Q: What does r2SCAN give for monoclinic LaSiF7 in P21/m?
A: The high-frequency dielectric constant is 2.18, the index of refraction is 1.48, the optical anisotropy Δn is 0.017, the normal-incidence reflectance below the band gap is 0.037, the electronic polarizability αe is 8.12 Å³ per formula unit and the frequency of the highest polar LO mode is 862 cm⁻¹.

In experiments on GaPO4 (P3121), the electronic permittivity is 2.57 (optical) and the refractive index is 1.603 (quartz type, at 589 nm).
Task: estimate the r2SCAN result for α-GaPO4 in P3121.
Answer: high-frequency dielectric constant 2.60, ε_ion 2.96, index of refraction 1.61, optical anisotropy Δn 0.018, normal-incidence reflectance below the band gap 0.055 and electronic polarizability αe 6.39 Å³ per formula unit